Calculated properties

Be2SiO4 (I-4) by DFT-r2SCAN → computed minimum vertical gap between the valence and conduction bands 7.19 eV [experiment: Be2SiO4 (R-3): band gap = 8.5 eV (single crystal, 300 K, estimate from VUV reflection and luminescence excitation spectra)]
yttrium bismuth plutonium oxide (Y2BiPuO8) (#65) by r2SCAN+U → computed minimum vertical gap between the valence and conduction bands 1.66 eV, computed band gap including spin-orbit coupling 1.63 eV
Pr4V5Si4O22 (#2) by DFT-HSE06 (remark: 4f levels left out) → computed minimum vertical gap between the valence and conduction bands 1.31 eV
CsTlGeSeS2 (#12) by DFT-HSE06 → computed minimum vertical gap between the valence and conduction bands 2.84 eV, computed band gap including spin-orbit coupling 2.44 eV, computed smallest direct gap including spin–orbit coupling (SOC) 2.76 eV
alpha-ZnP2O6 (C2/c) by DFT-HSE06 → computed minimum vertical gap between the valence and conduction bands 7.13 eV
TiSi2O6 (#15) by DFT-HSE06 → computed minimum vertical gap between the valence and conduction bands 5.25 eV, computed band gap including spin-orbit coupling 5.22 eV
Ba3Rh(CN)3 (#176) by DFT-HSE06 → computed minimum vertical gap between the valence and conduction bands 1.54 eV, computed band gap including spin-orbit coupling 0.96 eV
NiP2Se6 (#5) by r2SCAN+rVV10 → computed minimum vertical gap between the valence and conduction bands 0.46 eV